Simulation summary

Crystal & Symmetry & Case & measured & Method & Result \\
\hline
(1 1 2)-oriented PPd4PtSn surface & P4/mmm, #123 & - & - & RPBE & DFT-RPBE CH3 adsorption energy 0.76 eV \\
CuSe & P63mc, #186 & - & - & r2SCAN & net spin moment 0.00 Bohr magnetons per atom \\
Fe2(NH3)2N3H3 & R32 & - & - & r2SCAN & net spin moment 0.00 Bohr magnetons per atom \\
hexagonal MoTe2 & - & - & - & HSE06 with spin-orbit coupling & minimum direct gap minus fundamental gap from HSE06 with spin-orbit coupling 0.11 eV; SOC-induced band gap narrowing (HSE06) 0.05 eV \\
Ga2In2PSb3 & R3m, #160 & ε_biax = +1% in the (0001) plane & - & PBE & computed energy band gap 0.00 eV \\
GdB2C2 & P4/mbm & - & - & PBE & ρ_calc 6.39 g cm⁻³; energy relative to competing phases -45 meV/atom; crystal binding energy relative to isolated atoms 6.83 eV atom⁻¹; N(E_F) 0.21 per eV per atom \\
CsH6KSi2 & R-3m, #166 & - & - & r2SCAN & ρ_calc 1.86 g cm⁻³; crystal binding energy relative to isolated atoms 2.66 eV atom⁻¹ \\
AlInSe3 & Cmc21, #36 & - & - & r²SCAN+rVV10, averaged at 300 K & average effective mass of holes 1.06 m_e \\
fcc Ag & - & - & volume 17.06 Å³/atom (diffraction) & PBE & volume per atom 17.8 Å^3/atom \\
F7GeLu & P212121, #19 & - & - & r2SCAN & static relative permittivity 6.7 \\
Co3Mn3Sb2 & R-3m, #166 & - & - & r2SCAN & volume per atom 15.5 Å^3/atom \\
silver-doped ZnTe with a dopant concentration of 10^16 cm⁻³, annealed at 700 °C after growth at 1000 °C, an anion share of 0.9 and a hydrogen partial pressure of 10^0 bar & - & - & - & VASP (PBEsol with hybrid band edges) & log10 of the hole concentration in cm⁻³ 17.80; compensating charge density (log10 of the value in cm⁻³) 15.02; dopant supersaturation -1.27 eV \\
LaNaS2 & R-3m, #166 & - & - & r²SCAN+rVV10 & computed energy band gap 2.84 eV \\
BaB2ZrO6 & R-3 & +2% biaxial strain in the (0001) plane, other dimensions held & - & PET-MAD-S 1.6 (machine-learned potential) & energy difference ΔE with respect to the unstrained lattice 9.743 meV/atom; avg. in-plane stress (+ = tension) 5.676 GPa \\
NbO4Tc & Pc, #7 & - & - & r2SCAN & maximum on-site magnetic moment 1.09 μB; saturation magnetization 0.00 T; energy by which FM order is favored over the best competing order -167 meV per magnetic atom \\
HfTiMo & P4122 & - & - & PBE & ρ_calc 9.70 g cm⁻³; energy relative to competing phases 27 meV/atom; crystal binding energy relative to isolated atoms 6.06 eV atom⁻¹; N(E_F) 1.83 per eV per atom \\
O6Pb2TiZr & Amm2, #38 & - & - & LDA & volume per atom 13.1 Å^3/atom \\
FO5Ti2Y & P21/m, #11 & - & - & r2SCAN & ρ_calc 4.21 g cm⁻³; energy relative to competing phases 7 meV/atom; crystal binding energy relative to isolated atoms 6.80 eV atom⁻¹ \\
AlCaGa3Sr & P3m1, #156 & - & - & r2SCAN & volume per atom 23.1 Å^3/atom \\
cubic perovskite F3MgRb & - & - & - & PET-OMAD-S (machine-learned potential) & isotropic Poisson ratio (VRH) 0.244; polycrystalline longitudinal sound velocity 5.625 km/s; transverse wave speed c_T in a polycrystalline solid 3.275 km/s; Debye temperature Θ_D from the average sound velocity 455.5 K \\
CoPZr & F-43m, #216 & - & - & PBEsol & mean long-wavelength refractive index 4.179; double refraction (n_e − n_o) 0.000 \\
Cs2N4NiO12 & P-1, #2 & - & - & r²SCAN+U & ρ_calc 3.15 g cm⁻³; energy relative to competing phases -10 meV/atom \\
CdNa2O2 & I4/mmm, #139 & - & - & DD-r²SCANH with spin-orbit coupling & bandgap difference (lowest direct − fundamental, DD-r2SCANH) 0.16 eV \\
BaCo2CsO5 & Cm, #8 & - & - & r²SCAN+U & ρ_calc 5.11 g cm⁻³; energy relative to competing phases 96 meV/atom \\